DFT results

| crystal | space group | lab value | method | result |
|---|---|---|---|---|
| cubic O3SrV | Pm-3m, No. 221 | Sommerfeld coefficient 8.2 mJ/(mol K²) (from about 0.5 to 20 K, by heat-pulse calorimetry, on a polycrystal) | PBEsol+DMFT at 600 K, paramagnetic | mass enhancement by DMFT 1.65; electronic heat capacity coefficient γ by DMFT, per formula unit 7.8 mJ/(mol K²); largest instantaneous local moment along one axis by DMFT 1.58 μB; paramagnet's largest lasting local moment along one axis by DMFT 0.39 μB; gap of the paramagnet by DMFT 0.0 eV |
| O4RhSr2 | I4/mmm, No. 139 | O4RhSr2 (I41/acd): Sommerfeld coefficient 17.71 mJ/(mol K²) (from 1.5 to 7 K, from the heat capacity, on a single crystal) | PBEsol+DMFT at 600 K, paramagnetic | mass enhancement by DMFT 1.53; electronic heat capacity coefficient γ by DMFT, per formula unit 18.1 mJ/(mol K²); instantaneous local moment by DMFT 1.374 μB; lasting local moment by DMFT 0.42 μB; paramagnet's gap by DMFT 0.0 eV |